Calculations on marcasite-type OsTe2 with r2SCAN yield a max-to-min anisotropy ratio of the phonon thermal conductivity at 300 K from r²SCAN BTE calculations of 1.59, a lowest directional κL at 300 K (r2SCAN, phonon BTE) of 24.47 W m-1 K-1, an average phonon linewidth-to-frequency ratio at 300 K from the Boltzmann transport equation with r2SCAN of 0.2 %, a max. principal κL (300 K, BTE, r2SCAN) of 38.89 W m-1 K-1, a cutoff MFP giving half of the total lattice thermal conductivity at 300 K by the BTE with the r2SCAN meta-GGA of 85.3 nm and a lattice contribution to the thermal conductivity at 300 K (directional average, single isotope per element, r2SCAN + BTE) of 33.67 W m-1 K-1. Calculations on K2VO2N (#64) with HSE06 yield a calculated VBM–CBM gap of 2.85 eV. In experiments on BN (hexagonal (h-BN), P63/mmc), the smallest direct gap is 6.4 eV (film, 300 K, photocurrent spectroscopy). With LDA, we obtain for w-BN (#186) a calculated direct band gap of 8.269 eV. With r2SCAN, we obtain for Li2Ga3 (#166) a crystal density of 4.62 g/cm3, a cohesive energy of 2.53 eV/atom and an electronic DOS g(EF) of 0.27 per eV per atom.